First-principles data

crystal; symmetry; system; method; remark; result; lab value
wurtz-kesterite copper zinc silicon sulfide; -; p-type conduction; HSE06 with spin–orbit coupling; -; "300 K Seebeck coefficient when doped to 1e+18 carriers per cubic centimeter 594 μV K⁻¹; 300 K Seebeck coefficient when doped to 1e+19 carriers per cubic centimeter 398 μV K⁻¹; 300 K Seebeck coefficient when doped to 1e+20 carriers per cubic centimeter 213 μV K⁻¹; 300 K Seebeck coefficient when doped to 1e+21 carriers per cubic centimeter 76 μV K⁻¹"; -
PbNbNO₂; P4/mmm, No. 123; at 12 GPa; mBJ; -; theoretical band gap 0.27 eV; -
titanium tin selenide (TiSnSe₄); P3̄m1, No. 164; -; HSE06+D3(BJ); -; lowest optical phonon frequency at Γ (imaginary shown as negative) 30.75 cm-1; -
vanadium tin platinum selenide (VSnPtSe₆); Cm, No. 8; spins alternating (110) planes; HSE06+D3(BJ); -; theoretical band gap 0.00 eV; -
copper manganese selenide (Cu₄MnSe₄); I4̄2m, No. 121; Cuᵢ⁰, 36-atom cell, from the pure elements; r2SCAN+rVV10; doubtful: it includes the strain energy of another functional's geometry; formation energy E_f 0.19 eV; -
half-Heusler titanium nickel tin; -; -; PBE0; -; average volume per atom 16.9 Å3/atom; volume = 17.47 Å³/atom (diffraction)
C12H20N2O; P21; -; r2SCAN+rVV10; -; "nearest-neighbour bond length d(H–O) 1.00 Å; nearest-neighbour bond length d(H–N) 1.02 Å; nearest-neighbour bond length d(C–H) 1.08 Å; nearest-neighbour bond length d(C–N) 1.37 Å"; -
V3Ni20P6; Fm-3m; -; r²SCAN; the magnetic order is undecided; net spin moment 0.10 Bohr magnetons per atom; -